DFT results

Compound; Symmetry; Case; Functional; Remark; Theoretical bandgap energy [eV]; expt.
cubic Fr2NaDyBr6; Fm-3m, no. 225; -; HSE06; 4f levels left out; 5.56; -
triclinic Tl4GeSiSe6; P1, no. 1; -; HSE06; -; 1.76; -
orthorhombic La2CuO4; -; -; MVS; -; 0.00; -
monoclinic SrGe(PO4)2; C2/c, no. 15; -; HSE06; -; 6.50; -
hexagonal Sr3Ta6Si4O26; P-62m, no. 189; -; GW (G₀W₀@r2SCAN); -; 5.34; -
hexagonal Ce2O3; -; -; r2SCAN0; -; 4.05; band gap = 2.4 eV
orthorhombic CaPtPb2O6; Cmmm, no. 65; at p = 7.5 GPa; optB88-vdW; -; 0.00; -
monoclinic ZnB2S4O16; P21/c, no. 14; -; HSE06; -; 7.51; -
cubic Nb7Ru; Im-3m, no. 229; +3% uniaxial strain parallel to [001]; AM05; -; 0.00; -
monoclinic PbCdSnSe3; C2, no. 5; -; LDA; -; 0.00; -
In3AlN3P; P3m1; -; SCAN+rVV10; -; 0.00; -
orthorhombic Au2CuAlTe4; Aem2, no. 39; -; HSE03; -; 0.00; -
tetragonal TiFe4Si3; P4/mmm, no. 123; -; r2SCAN; -; 0.17; -
orthorhombic AlIn3O4Cl4; Fmm2, no. 42; -; HSE06+D3(BJ); -; 4.45; -
NaLa2C3O9F; P-6m2; -; EV93; -; 3.55; -
Fr(NH3)NH2; Pnma; -; HSE06; -; 3.46; -
Sc2Zn4AlGa3; C222; -; PBEsol; -; 0.00; -
LiBe2AlS4; I-4; -; DD-r2SCANH; -; 4.90; -
rhombohedral AgCO3; R-3c, no. 167; +1% (0001) biaxial strain; r2SCAN; -; 0.00; -
trigonal TiAs2O6F2; P-3, no. 147; lattice fixed to that of TiP2O6F2; MS1; -; 3.90; -
tetragonal HgBeTe2; I-42d, no. 122; -; HSE06; -; 1.91; -
Föppl-structure LiO; -; -; ωB97X; -; 10.08; optical gap = 3.0 eV (powder, 295 K, UV/Vis diffuse reflectance)
Hg4GeS6; Cc; -; r2SCAN; -; 0.61; -
tetragonal YbCoGeH; P4/nmm, no. 129; -; HSE06; -; 0.00; -